Lattice constant a, by material and method

SmMn6Sn6 (P6/mmm). Calculations give 5.472 Å with DFT-PBE. In the lab it is 5.549 Å (powder XRD refinement).

U2OsC2 (I4/mmm). Calculations give 3.412 Å with DFT-PBEsol. Experiment gives 3.46 Å (filled MoSi2 type).

C16 RhZr2. Calculations give 6.493 Å with DFT-r2SCAN and 6.452 Å with DFT-PBEsol. In the lab it is 6.493 Å (CuAl2 type, quenched from 1000 C).

Sm2O3 (P-3m1). Calculations give 3.744 Å with DFT-PBEsol. In the lab it is 3.778 Å (A-type, Zr-stabilised, not pure Sm2O3).

Heusler MnRh2Al. Calculations give 5.958 Å with DFT-PBEsol and 6.009 Å with DFT-r2SCAN. Measurements give 6.022 Å (L2_1 Heusler).

YB4 (P4/mbm). Calculations give 7.013 Å with DFT (LDA), 7.102 Å with DFT-PBE and 7.077 Å with PBE0. Experiment gives 7.09 Å (tetragonal D1e).

fcc La (Fm-3m). Calculations give 5.279 Å with DFT-PBE, 5.135 Å with DFT-PBEsol and 5.281 Å with DFT-r2SCAN. Measurements give 5.303 Å (β, fcc, above 310 C), 5.3 Å (fcc) and 5.304 Å (β (A1, fcc), high-temperature phase).

2H-BaMnO3 (P63/mmc). Calculations give 5.702 Å with DFT-r2SCAN, 5.759 Å with DFT-PBE and 5.655 Å with DFT-PBEsol. In the lab it is 5.699 Å (hexagonal).

DyTl3 (Pm-3m). Calculations give 4.692 Å with DFT-PBEsol. Experiment gives 4.672 Å (AuCu3 type, X-ray diffraction).

SrCo2As2 (I4/mmm). Calculations give 3.978 Å with DFT-PBE, 3.91 Å with DFT-PBEsol and 3.986 Å with DFT-r2SCAN. Experiment gives 3.955 Å (single crystal, single-crystal XRD), 3.947 Å (ThCr2Si2-type body-centred tetragonal, diffraction), 3.947 Å (295 K, laboratory powder X-ray diffraction) and 3.935 Å.

G-phase Zr6Co16Ge7. Calculations give 11.57 Å with DFT-PBE. Experiment gives 11.625 Å (Mg6Cu16Si7 type) and 11.628 Å (Mg6Cu16Si7 type).

B2 FeRh (Pm-3m). Calculations give 3.006 Å with DFT-PBE, 2.964 Å with DFT-PBEsol and 2.992 Å with DFT-r2SCAN. Measurements give 2.998 Å (cP2) and 2.99 Å (B2 (CsCl-type)).